Simulation summary

With DFT-r2SCAN, we obtain for CeNiGe (Pnma) a heat of formation of -0.7 eV atom⁻¹. With DFT-PBE, we obtain for wurtzite AgI a heat of formation of -0.4 eV atom⁻¹. As measured, it has a formation enthalpy of -62.01 kJ/mol (iodyrite, 298.15 K). Calculations on Ni2O3 (R-3c) with DFT-PBE yield a heat of formation of -0.8 eV atom⁻¹. In experiments on Ni2O3 (phase not stated), the formation enthalpy is -489.5 kJ/mol. Calculations on MgAl2O4 spinel (Fd-3m) with DFT-PBEsol yield a heat of formation of -3.0 eV atom⁻¹. As measured, it has a formation enthalpy of -2299.9 kJ/mol (spinel). With r2SCAN+rVV10, we obtain for FeCl2 (P31m) a heat of formation of -1.1 eV atom⁻¹. Measurements on FeCl2 (lawrencite, R-3m) find a formation enthalpy of -341.8 kJ/mol, or -1.181 eV/atom (298 K). With r2SCAN+rVV10, we obtain for Br6PbTe (R-3) a heat of formation of -0.6 eV atom⁻¹. With DFT-r2SCAN, we obtain for K2NpO6Y (Fm-3m) a heat of formation of -2.9 eV atom⁻¹. Calculations on YGa2 (P6/mmm) with PET-MAD-S 1.6 (machine-learned potential) yield a heat of formation of -0.8 eV atom⁻¹. Experiment gives YGa2 (P6/mmm) a formation enthalpy of -204 kJ/mol (by direct synthesis calorimetry).